Calculated properties

[DFT-PBEsol] H-phase Ti₂CS, biaxially strained by -1% in the (0001) plane: volume per atom = 11.9 A^3/atom; vs lab value: unstrained Ti2CS (P63/mmc): volume 12.49 Å³/atom (diffraction)
[r2SCAN+rVV10] La₂AgN₂I₂ [I4/mmm]: total magnetic moment per atom = 0.00 μB/atom
[r2SCAN+U] NiFe₂TiO₆ [Pc]: mass density = 5.13 g/cc, energy relative to competing phases = 48 meV/atom
[DFT-PBE] KNa3I4 [Pm-3m]: direction-averaged optical dielectric constant = 3.172, orientationally averaged refractive index in the long-wavelength limit = 1.781, refractive index difference ne − no = 0.000